First-principles data

r2SCAN predicts that Ti2VCN2 (space group I4/mmm, #139) has an average volume per atom of 9 Å^3/atom.

PBEsol gives InAlN2 (space group R3m) (-1% biaxial strain in the (0001) plane) an average volume per atom of 13 Å^3/atom.

PBEsol gives CsFeP (space group P4/nmm, #129) an average volume per atom of 29 Å^3/atom.

r2SCAN gives LiMg3Pd4Sb4 (space group P-43m, #215) an average volume per atom of 21 Å^3/atom.

LDA predicts that TiCuIrAl (space group F-43m, #216) has an average volume per atom of 13 Å^3/atom.

PET-OMat-S (machine-learned potential) predicts that Li3As (lithium arsenide) (space group P63/mmc, #194) (ε_[0001] = +2%, uniaxial) has an average volume per atom of 16 Å^3/atom. Experiment gives unstrained Li3As (P63/mmc) a volume of 16.27 Å³/atom (diffraction).

r2SCAN+rVV10 predicts that Tl3PaSe4 (space group P2/c, #13) has an average volume per atom of 31 Å^3/atom.

r2SCAN predicts that LiBeScN2 (space group P3m1) has an average volume per atom of 9 Å^3/atom.

PBE gives beta-thallium metal an average volume per atom of 32 Å^3/atom. In experiments on it, the volume is 29.25 Å³/atom (diffraction).

PBEsol predicts that LiGaO2 (lithium gallium oxide) (space group I41/amd, #141) has an average volume per atom of 9 Å^3/atom. Experimentally, LiGaO2 (Pna21) has a volume of 10.75 Å³/atom (diffraction).

PBEsol predicts that AgInSe2 (silver indium diselenide) (space group R-3m, #166) has an average volume per atom of 22 Å^3/atom. Experimentally, AgInSe2 (I-42d) has a volume of 27.00 Å³/atom (diffraction).

HSE06+D3 gives BNH2 (space group Amm2, #38) an average volume per atom of 9 Å^3/atom. When BNH2 (P43212) is measured, the volume is 10.14 Å³/atom (diffraction).

r2SCAN predicts that CuAs4Br (space group P-1, #2) has an average volume per atom of 25 Å^3/atom.

PBE predicts that VF3 (space group R-3c) has an average volume per atom of 14 Å^3/atom. Measurements on it find a volume of 12.95 Å³/atom (diffraction).

r2SCAN predicts that Cu2MnF6 (space group P21/c, #14) has an average volume per atom of 12 Å^3/atom.

MACE-MPA-0 (machine-learned potential) gives HfZrN2 (space group P4/mmm, #123) an average volume per atom of 12 Å^3/atom.